DFT results

Calculations on TaCu$_3$ (P$\bar{6}$m2) with DFT-PBEsol yield a lowest zone-center optical phonon frequency (negative if imaginary) of 73.18 cm⁻¹, a phonon resistivity ρ$_{ph}$ perpendicular to c at T = 300 K of 20.55 μΩ cm, a phonon-limited resistivity along the c axis at 300 K of 26.80 μΩ cm, a total EPC strength λ of 0.901 and an electronic mean free path at T = 300 K of 4.743 nm.
With DFT (r2SCAN), we obtain for LuFeSi$_2$(061) surface (Cmcm) a work function φ of 4.1 eV.
Calculations on Ta$_3$WB$_4$ (Pm) with DFT (r2SCAN) yield a 46 component of the elastic stiffness tensor in Voigt notation of -1.9 GPa.
With SCAN, we obtain for α-Ti (P63/mmc) a second-order elastic constant C$_{33}$ of 193 GPa, a second-order elastic constant C$_{44}$ of 49.7 GPa and a second-order elastic constant C$_{66}$ of 55.8 GPa. Experiment gives it a C33 of 181 GPa (hcp), a C44 of 46.7 GPa (hexagonal, single crystal, 293 K) and a C66 of 35.2 GPa (single crystal).
Calculations on Sc2ZnSnO6 (R3) (+2% uniaxial strain along [0001]) with GW (G₀W₀@r²SCAN) yield a calculated lowest direct band-gap energy E$_{dir}$ of 5.065 eV.
With r²SCAN+rVV10, we obtain for La5RhTe4 (C2/m) a calculated E$_g$ of 0.0 eV.
With DFT (r2SCAN), we obtain for MgPd$_2$In (Cmcm) an absorption cross section per unit volume of a small sphere in water from 400 to 700 nm of 36 μm²/μm³ and an absorption cross section per unit volume of a small sphere in water from 700 to 1350 nm of 2.0 μm²/μm³.
With MS2, we obtain for LiRuGa$_2$ (Fm$\bar{3}$m) a formation energy per atom of -0.4 eV/atom.
With r²SCAN+rVV10, we obtain for Rb$_2$CrAs$_2$ (Ibam) a Rb 4p electron count per atom (filled states) of 6.0, an occupied Rb 4p band centre relative to E$_F$ of -12.33 eV, a Cr 3d electron count per atom (filled states) of 4.9, an occupied Cr 3d band centre relative to E$_F$ of -2.32 eV, an As 4s electron count per atom (filled states) of 1.7 and an occupied As 4s band centre relative to E$_F$ of -10.37 eV.
Calculations on Y$_3$RuO$_7$ (C222$_1$) (for T = 300 K) with DFT (r2SCAN) yield an a-axis lattice thermal conductivity of 2.0 W m-1 K-1, a lattice thermal conductivity κ$_l$ in the b direction of 1.9 W m-1 K-1 and a lattice part of the thermal conductivity along c of 2.7 W m-1 K-1.
With DFT (r2SCAN), we obtain for pyrochlore ytterbium titanate a shear modulus of 110 GPa, a Young's modulus of elasticity of 280 GPa, a Poisson's ratio of 0.27, a density of 7.32 g/cc, a bulk modulus B of 203 GPa and an A$_U$ of 0.03. Measurements on it find a density of 7310 kg/m³, or 7.31 g/cm³ and a bulk modulus of 219 GPa (high-pressure X-ray diffraction).
With EAM (force field), we obtain for MoNi$_2$ (Immm) (at the lattice parameters of MoPt$_2$) a lowest zone-center optical phonon frequency (negative if imaginary) of 78.25 cm⁻¹.
With DFT (r2SCAN), we obtain for NbMnNiPt (Pmmm) a plasma frequency of 3.90 eV, a v$_F$,rms of 5.21 ×10⁵ m/s, a λ × ρ$_0$ of 19.0 ×10⁻¹⁶ Ω m², a plasma frequency along the direction where it is lowest of 3.43 eV, a largest intraband plasma frequency of 4.26 eV and a ρ × λ (best axis) of 17.1 ×10⁻¹⁶ Ω m².
With DFT (r2SCAN), we obtain for TmSnGe (Cmcm) a formation energy per atom of -0.6 eV/atom.
Calculations on Sc$_3$B$_4$ (Immm) with DFT (r2SCAN) yield a magnetic moment per atom of 0.1 μ_B/atom.
With r²SCAN+rVV10, we obtain for Fr$_5$TlBr$_6$ (C2/m) a Tl 6s electron count per atom (filled states) of 2.0, a VBM-referenced center of mass of the occupied Tl 6s partial DOS of -3.21 eV, a Tl 6p electron count per atom (filled states) of 0.8, a Br 4p electron count per atom (filled states) of 5.7 and a VBM-referenced center of mass of the occupied Br 4p partial DOS of -0.84 eV.